First-principles data

orthorhombic PbBF₅ (#31), lattice fixed to that of BaBF₅; HSE06+BSE; binding energy of the lowest direct exciton 1.643 eV; energy of the lowest bright exciton 5.384 eV; onset of strong absorption (10 per μm) 5.187 eV; reflectance at 589 nm 7.416 %; refractive index at 589 nm 1.748
rhombohedral AlAuS₂ (#166); r²SCAN; hole mass (in the ab plane) 0.67 m_e; hole mass (along c) 0.65 m_e
cubic RhRuHfMg (#216); r²SCAN; calculated band gap 0.00 eV
Gd(BF4)3 (P63/m); r²SCAN; energy of formation -3.40 eV/atom
monoclinic NbS₄ (#15); r²SCAN+rVV10; highest phonon frequency 541 cm-1; mean phonon frequency 263 cm-1; Debye temperature of the mean phonon frequency 505 K; widest phonon gap 137 cm-1; zero point energy 49.0 meV/atom; isochoric specific heat at 298 K 0.482 J/(g K)
orthorhombic Co₂TiY₂ (#71); r²SCAN; field gradient Vzz (Co) 1.73 ×10²¹ V/m²; field gradient's asymmetry (Co) 0.35; quadrupole coupling size (Co) 17.6 MHz; highest NQR line (Co) 3.73 MHz
monoclinic Ga₃AgCa₂ (#8); r²SCAN; elastic constant (C44) 39.9 GPa; elastic constant (C55) 31.5 GPa; elastic constant (C66) 44.3 GPa; elastic constant (C15) 3.9 GPa; elastic constant (C25) 6.2 GPa; elastic constant (C35) 4.0 GPa
clathrate-I Na₄Si₂₃; r²SCAN (remark: metallic, and in good metals electrons carry most of the heat); bulk over shear modulus 1.65; longitudinal sound speed 8.10 km/s; transverse sound speed 4.69 km/s; mean sound speed 5.20 km/s; Debye temperature 574 K; minimum lattice thermal conductivity 1.3 W/(m K); vs observed: Debye temperature = 570 K (clathrate type-I, X-ray powder diffraction)
tetragonal Co₉VNb₂ (#123); r²SCAN; resistivity times mean free path along worst axis 25.3 ×10⁻¹⁶ Ω m²; spin polarisation of current -34 %
trigonal Th₂N₂S (#164); r²SCAN; static permittivity 21.8
tetragonal HfGe₂BiO₈(100) slab (#119), film 3.4 angstroms in thickness; HSE; calculated band gap 0.00 eV
TmAgSn (P63mc); r²SCAN; energy of formation -0.62 eV/atom
tetragonal AlInZn₂La (#119); r²SCAN; calculated band gap 0.00 eV
CaHfS3 (Pnma), electrons; HSE06 with spin–orbit coupling; Seebeck coefficient at 900 K (doping 1e+18 per cm³) -708 μV/K; Seebeck coefficient at 900 K (doping 1e+19 per cm³) -510 μV/K; Seebeck coefficient at 900 K (doping 1e+20 per cm³) -316 μV/K; Seebeck coefficient at 900 K (doping 1e+21 per cm³) -132 μV/K
tetragonal Ni₃Fe₄ (#139); r²SCAN; largest atomic moment 2.94 μB; magnetisation 1.96 T; size of the spin polarisation at Fermi level 56 %; lead of parallel spins over the best other order 33 meV per magnetic atom
K2CaMnBr6 (R-3); r²SCAN+U+rVV10; largest spin moment within a sphere 4.56 μB
BaO2 (C2/c); HSE; calculated band gap 4.99 eV
rhombohedral Cu₃LuS₃ (#148); r²SCAN; distance to the next valence band 0.00 eV
orthorhombic BeCdS₂ (#33); HSE; complexity factor of the holes in HSE06 1.1; hole mass in HSE06, in the lightest direction 0.68 mₑ; hole mass in HSE06, in the heaviest direction 1.68 mₑ; least vertical distance from the holes' band to the next, near its edge, in HSE06 0.03 eV; assured complexity factor of the holes in HSE06 1.1; assured density-of-states mass of the holes in HSE06 1.08 mₑ
LiI, neutral I vacancy (VI), rock-salt, q = 0, unpaired electrons: 1; r²SCAN (remark: this method missed its lab check); formation energy (against half a free I2 molecule) 3.99 eV
monoclinic SnAg₃F₇ (#8); r²SCAN; calculated least direct gap 1.47 eV; calculated band gap with spin-orbit coupling 1.31 eV
chalcopyrite MgSiN₂, uniaxial [110] strain of +4.5%; PET-OMat-S (machine-learned potential); mean lattice thermal conductivity at 300 K 38.57 W/(m K); lattice thermal conductivity across the c axis at 300 K 41.33 W/(m K); lattice thermal conductivity along the c axis at 300 K 33.05 W/(m K); mean lattice thermal conductivity at 300 K with a single isotope of each element 40.34 W/(m K); vs observed: unstrained MgSiN2 (Pna21): thermal conductivity = 21.9 W/(m K) (ceramic), thermal conductivity = 23 W/(m K) (polycrystal, 300 K)
CaH2P2O7 (C2/c), Mg on Ca's site; r²SCAN with HSE06 band edges; zero phonon line (electron capture at charge +1) 6.09 eV; relaxation energy (electron capture at charge +1) 1.77 eV; mean phonon energy (electron capture at charge +1) 97 meV; lower bound on the Huang Rhys factor (electron capture at charge +1) 18.2; classical barrier to nonradiative capture (electron capture at charge +1) 2.64 eV; emission peak if radiative (electron capture at charge +1) 4.32 eV
wurtzite-stannite HgCu₂GeS₄ (#31), electron transport; r²SCAN with spin–orbit coupling (remark: The undoped crystal's own electrons and holes change the coefficient by 10 μV/K or more up to 10¹⁸ per cm³ at 600 K and up to 10¹⁹ at 900 K, and the second set's often at heavier doping and lower temperature too. Those values hang on the gap, and on giving electrons and holes the same relaxation time. r2SCAN usually makes a gap too narrow. HSE06 gives these bands a gap of 1.18 eV); Seebeck coefficient at 900 K (doping 1e+18 per cm³) -175 μV/K; Seebeck coefficient at 900 K (doping 1e+19 per cm³) -174 μV/K; Seebeck coefficient at 900 K (doping 1e+20 per cm³) -83 μV/K